Calculated properties

| crystal | space group | method | result | experiment |
|---|---|---|---|---|
| Rb3K3CrI8 | C2/m, no. 12 | r²SCAN+U+rVV10 | magnetization 0.067 T | - |
| MnFeB2 | Pmn2_1, no. 31 | DFT-r2SCAN | magnetization 1.48 T; spin polarization at the Fermi level -30 % | MnFeB2 (alloy, Pnma): saturation moment per atom = 0.6816 μB (magnetometry) |
| NbMnPd14 | P4/mmm | DFT-r2SCAN | magnetization 0.25 T; spin polarization at the Fermi level -22 % | - |
| Magnéli phase V6O11 | - | DFT-r2SCAN | magnetization 0.55 T; spin polarization at the Fermi level 100 % | - |